Simulation summary

[r²SCAN + spin-orbit coupling] tetragonal V2CoIr2CuAl2 [P-4m2]: magnetocrystalline anisotropy constant = 0.53 MJ/m³, magnetocrystalline anisotropy energy = 0.35 meV per magnetic atom, magnetocrystalline anisotropy field μ₀H_A = 5.1 T, magnetic hardness parameter κ = 3.10, BH_max limit = 14 kJ/m³, spin magnetization μ₀M = 0.26 T
[r2SCAN] monoclinic RbGeH3 [P2_1/m]: Ge–H nearest-neighbor distance = 1.59 angstrom, Rb–H nearest-neighbor distance = 3.00 angstrom
[r2SCAN] Ba3Ga(BO3)3 [R-3], at 300 K: lattice contribution to the thermal conductivity along a within one grain of size 100 nm = 1.8 W/m·K, b-axis κ_ph within one 100 nm crystallite = 1.8 W/m·K, κ_L ∥ c (within one 100 nm grain) = 2.5 W/m·K
[r2SCAN] rhombohedral Ti2Au3Zn3 [R3m]: CIELAB lightness L* = 69, CIELAB a* = 5, CIE 1976 b* coordinate = -4, CIELAB chroma C* = 6
[r2SCAN] hexagonal YSc6Hf2 [P-6m2]: nearest-neighbour Sc–Sc distance = 3.08 angstrom, Sc–Hf nearest-neighbor distance = 3.11 angstrom, nearest-neighbour Y–Y distance = 3.30 angstrom
[r²SCAN+rVV10] triclinic C10H14CoN8O2 [P-1]: mean atomic volume = 9.6 Å3/atom; vs experimental value: volume 10.48 Å³/atom (150 K, diffraction)
[r²SCAN with HSE06 band edges] wurtzite ZnO, Ti_Zn, in the growth that favours it most (remark: further charges may be stable): formation energy E_f of the defect with charge +2 for a Fermi level at the top of the valence band = -4.02 eV
[r2SCAN] tetragonal TiPtAuAg [I-4m2]: mean atomic volume = 16.1 Å3/atom
[r2SCAN] K3BaCu7S6 [C2/m]: square root of the a-axis mean-square displacement of Cu at 298 K = 0.126 angstrom, rms displacement of Cu along the b axis at 298 K = 0.128 angstrom, root-mean-square displacement of copper along the c axis at 298 K = 0.127 angstrom, square root of the a-axis mean-square displacement of S at 298 K = 0.106 angstrom, rms displacement of S along the b axis at 298 K = 0.107 angstrom, root-mean-square displacement of sulfur along the c axis at 298 K = 0.107 angstrom
[r²SCAN+rVV10] rhombohedral PdCoO2(01-12)/monoclinic HfO2(11-1) junction: smallest cross-interface atomic separation = 1.86 angstrom, interface dipole (ID) = 0.01 eV
[r²SCAN+rVV10] monoclinic CdSn3I6Br2 [C2/m]: n(Cd 4d) per atom summed over filled states = 10, VBM-referenced center of mass of the occupied Cd 4d partial DOS = -8.62 eV, n(Sn 5s) per atom summed over filled states = 2.0, VBM-referenced center of mass of the occupied Sn 5s partial DOS = -5.59 eV, n(Sn 5p) per atom summed over filled states = 1.6, n(I 5p) per atom summed over filled states = 5.3
[r2SCAN] HfTiIr [Imma]: average Hf Bader charge = 1.37 e, average Ti Bader charge = 0.89 e, average Ir Bader charge = -2.25 e
[r²SCAN+rVV10] fluorite-type NiSi2(110)/V(110) interface (remark: this method failed its lab check): ideal work of separation = 4.30 J/m², interfacial work of adhesion (bounded above by 2γ of the metal) = 4.30 J/m², Young's contact angle = 62 °
[r2SCAN] tetragonal IrCuSn4 [I4/mcm]: average Bader volume of Ir = 21.8 Å^3, average Bader volume of Cu = 14.2 Å^3, average Bader volume of Sn = 21.6 Å^3
[r²SCAN with HSE06 band edges] tetragonal AlN [P4_2/mnm] (remark: only lower bounds): p-type pinning level above the valence band edge = 0.35 eV, n-type doping limit below the CBM = -0.65 eV
[PBEsol] Hf4InGa [C2/m]: lowest zone-centre optic mode frequency (negative when imaginary) = 51.52 cm^-1
[r²SCAN+rVV10] cubic Y3Au3Bi4 [I-43d], at 600 K: frequency at 50% cumulative lattice thermal conductivity = 23 cm^-1, frequency at 90% cumulative lattice thermal conductivity = 51 cm^-1
[r²SCAN+rVV10] monoclinic Y4Te3S4 [C2/m]: K/μ = 2.06, speed of sound (longitudinal) = 4.43 km s⁻¹, transverse wave speed c_T = 2.40 km s⁻¹, average speed of sound = 2.68 km s⁻¹, characteristic Debye temperature Θ = 265 K, lower limit of lattice thermal conductivity = 0.56 W/m·K
[r²SCAN+rVV10] hexagonal NdGa2(0001)/monoclinic Lu2Si2O7(010) junction (remark: this method failed a lab check: work of separation): ideal work of separation = 1.28 J/m²
[r²SCAN+rVV10] bismuthinite (Bi2S3), Va_S×, S-rich: energy of formation = 1.89 eV
[r²SCAN+rVV10] monoclinic TlScP2Se7 [C2]: hole effective mass along [101] = 0.58 m₀, hole effective mass along the b axis = 2.6 m₀, m_h* at 17° from [10−1] = 6.8 m₀
[TASK] SrCaMg4O6 [C2/m], +0.5% biaxial strain in the (001) plane: calculated E_gap = 5.34 eV
[r2SCAN] Zn2SnGeP4 [I-4]: elastic tensor component C11 = 122 GPa, elastic tensor component C12 = 55.4 GPa, elastic tensor component C13 = 57.2 GPa, elastic tensor component C33 = 124 GPa, elastic tensor component C44 = 63.0 GPa, elastic tensor component C66 = 62.0 GPa
[r2SCAN] tetragonal Ni2Rh5 [I4/mmm]: mean atomic volume = 12.9 Å3/atom